Calculated properties

rock-salt AgBr [Fm-3m] (element: Ag) was studied in a learned potential, harmonic, at constant volume, on a structure that the potential relaxed and DFT didn't, where its harmonic phonon heat capacity at 298 K calculated with a machine-learned potential equals 49.2 J/(mol K). Experiment gives AgBr (Fm-3m) a heat capacity of 52.38 J/(mol K) (cubic).

layered LiRhO2 [#166] (element: Li) was studied in r2SCAN, harmonic, at constant volume, where its harmonic heat capacity C_V at 298 K (r2SCAN) equals 76.8 J/(mol K).

TiVMoB7 [R-3m] was studied in PBEsol, quasi-harmonic to first order, at constant pressure, with the electrons' part, if any, where its C_p at room temperature (PBEsol) equals 150 J/(mol K).

YbRhIn4 [#51] was studied in PBEsol, quasi-harmonic to first order, at constant pressure, with the electrons' part, if any, where its C_p at room temperature (PBEsol) equals 151.8 J/(mol K).

Within r2SCAN, harmonic, at constant volume, ThB2C [#51] is found to have a harmonic heat capacity C_V at 298 K (r2SCAN) of 66.8 J/(mol K).

Ca2SiO4 [Pna21] was studied in a learned potential, harmonic, at constant volume, on a structure that the potential relaxed and DFT didn't, where its harmonic phonon heat capacity at 298 K calculated with a machine-learned potential equals 125.3 J/(mol K). As measured, Ca2SiO4 (Pnma) has a heat capacity of 126.9 J/(mol K) (298.15 K, evaluated compilation).

Within DFT-PBEsol, B1 RbCl (at 0.5 gigapascals) is found to have a heat capacity at constant pressure (300 K) of 51.10 J/(mol K) and an absolute entropy at 298.15 K of 93.20 J/(mol K). Experimentally, RbCl (Fm-3m) at ambient pressure has a standard entropy of 95.9 J/(mol K) (298 K). Experimentally, RbCl (rock-salt, Fm-3m) at ambient pressure has a heat capacity of 51.21 J/(mol K) (298 K).

KNaSe [Pnma] (element: K) was studied in a learned potential, harmonic, at constant volume, on a structure that the potential relaxed and DFT didn't, where its harmonic phonon heat capacity at 298 K calculated with a machine-learned potential equals 72.3 J/(mol K).

CaGaSnH [#156] was studied in PET-OMAD-S (machine-learned potential), where its absolute entropy at 298.15 K equals 123.56 J/(mol K).

theta-TaN [#187] was studied in DFT-PBEsol, where its lowest optical-branch frequency at the BZ center (negative for an imaginary mode) equals 532.0 cm-1, its directionally averaged linear coefficient of thermal expansion (CTE) at room temperature equals 4.104 10⁻⁶/K, its basal-plane linear expansion coefficient α_⊥ at room temperature equals 4.215 10⁻⁶/K, its linear thermal expansion coefficient parallel to the c axis at room temperature equals 3.880 10⁻⁶/K, its thermodynamic Grüneisen parameter γ_th at room temperature equals 1.546 and its heat capacity at constant pressure (300 K) equals 37.38 J/(mol K). In experiments on TaN (hcp), the linear thermal expansion coefficient is 3.6 10⁻⁶/K. In experiments on TaN (phase not stated), the linear thermal expansion coefficient is 3.6 10⁻⁶/K (294 to 977 K, approximate), the linear thermal expansion coefficient is 3.6 10⁻⁶/K (300 to 973 K) and the heat capacity is 9.7 cal/(mol K) (293 K).

Within DFT-PBEsol, Ca3Ga3Sn2GeH3 [#146] is found to have a directionally averaged linear coefficient of thermal expansion (CTE) at room temperature of 16.87 10⁻⁶/K, a thermodynamic Grüneisen parameter γ_th at room temperature of 1.321, a heat capacity at constant pressure (300 K) of 244.6 J/(mol K) and an absolute entropy at 298.15 K of 352.8 J/(mol K).

PbSnS2 [#166] was studied in DFT-PBEsol, where its absolute entropy at 298.15 K equals 172.48 J/(mol K).

Within DFT-PBE, RbKMg2F6 [#225] is found to have a mean electronic dielectric constant ε_∞ of 2.127, a directionally averaged linear coefficient of thermal expansion (CTE) at room temperature of 20.42 10⁻⁶/K, a thermodynamic Grüneisen parameter γ_th at room temperature of 1.506, a heat capacity at constant pressure (300 K) of 226.5 J/(mol K), an absolute entropy at 298.15 K of 260.1 J/(mol K) and a polarization-averaged long-wavelength refractive index of 1.458.

Within PET-OMAD-S (machine-learned potential), Ga4P3As [#115] is found to have a lowest optical-branch frequency at the BZ center (negative for an imaginary mode) of 71.57 cm-1, a directionally averaged linear coefficient of thermal expansion (CTE) at room temperature of 5.383 10⁻⁶/K, a thermodynamic Grüneisen parameter γ_th at room temperature of 0.673, a heat capacity at constant pressure (300 K) of 179.12 J/(mol K) and an absolute entropy at 298.15 K of 229.12 J/(mol K).

half-Heusler MgNiSb was studied in PET-OMAD-S (machine-learned potential), where its lowest optical-branch frequency at the BZ center (negative for an imaginary mode) equals 181.6 cm-1, its directionally averaged linear coefficient of thermal expansion (CTE) at room temperature equals 13.76 10⁻⁶/K, its thermodynamic Grüneisen parameter γ_th at room temperature equals 1.705, its heat capacity at constant pressure (300 K) equals 71.37 J/(mol K) and its absolute entropy at 298.15 K equals 94.41 J/(mol K).

CaPd2Ge2 [#139] was studied in PET-OMAD-S (machine-learned potential), where its lowest optical-branch frequency at the BZ center (negative for an imaginary mode) equals 84.62 cm-1, its directionally averaged linear coefficient of thermal expansion (CTE) at room temperature equals 16.56 10⁻⁶/K, its thermodynamic Grüneisen parameter γ_th at room temperature equals 2.091, its heat capacity at constant pressure (300 K) equals 122.90 J/(mol K) and its absolute entropy at 298.15 K equals 188.00 J/(mol K). Experiment gives it a heat capacity of 123 J/(mol K) (ThCr2Si2-type tetragonal, single crystal, 300 K, relaxation calorimetry).